Computed values

zinc blende boron nitride (BN) by r2SCAN, harmonic → ratio of the lowest phonon gap's upper edge to its lower (1 if there is no gap) by r2SCAN 1, zero-point energy by r2SCAN 159.4 meV per atom, vibrational entropy at 298 K by r2SCAN 6.4 J/(mol K) [expt.: BN (P63/mmc): standard entropy = 15 J/(mol K) (298.15 K, evaluated compilation)]
tetragonal CuGaGe2P4 (No. 111) by r2SCAN+rVV10, harmonic → ratio of the lowest phonon gap's upper edge to its lower (1 if there is no gap) by r2SCAN 1.34, zero-point energy by r2SCAN 47.0 meV per atom, vibrational entropy at 298 K by r2SCAN 203.2 J/(mol K)
tetragonal CaZrV2O8 (No. 119) by r2SCAN, harmonic → ratio of the lowest phonon gap's upper edge to its lower (1 if there is no gap) by r2SCAN 1.06, zero-point energy by r2SCAN 74.0 meV per atom, vibrational entropy at 298 K by r2SCAN 221 J/(mol K)
tetragonal Li7Sr3Mg3O3F13 (No. 129) by r2SCAN, harmonic → ratio of the lowest phonon gap's upper edge to its lower (1 if there is no gap) by r2SCAN 1, zero-point energy by r2SCAN 56.6 meV per atom, vibrational entropy at 298 K by r2SCAN 589 J/(mol K), harmonic heat capacity per volume at 298 K by r2SCAN 3.12 MJ/(m³·K)
tetragonal LaNiCuSn2 (No. 129) by r2SCAN, harmonic → ratio of the lowest phonon gap's upper edge to its lower (1 if there is no gap) by r2SCAN 1.04, zero-point energy by r2SCAN 24.2 meV per atom, vibrational entropy at 298 K by r2SCAN 197.5 J/(mol K)
hexagonal TaReSi (No. 189) by r2SCAN+rVV10, harmonic → ratio of the lowest phonon gap's upper edge to its lower (1 if there is no gap) by r2SCAN 1.73, zero-point energy by r2SCAN 40.8 meV per atom, vibrational entropy at 298 K by r2SCAN 89.7 J/(mol K)
hexagonal molybdenum(VI) oxide (MoO3) (No. 176) by r2SCAN, harmonic → ratio of the lowest phonon gap's upper edge to its lower (1 if there is no gap) by r2SCAN 1.06, zero-point energy by r2SCAN 76.3 meV per atom, vibrational entropy at 298 K by r2SCAN 79.6 J/(mol K) [expt.: MoO3 (phase not stated): standard entropy = 18.6 cal/(mol K) (298 K, nonstoichiometric compound)]
Cu3Ga3SnSe8 (P-4) by r2SCAN, harmonic → ratio of the lowest phonon gap's upper edge to its lower (1 if there is no gap) by r2SCAN 1.08, zero-point energy by r2SCAN 28.0 meV per atom, vibrational entropy at 298 K by r2SCAN 555 J/(mol K)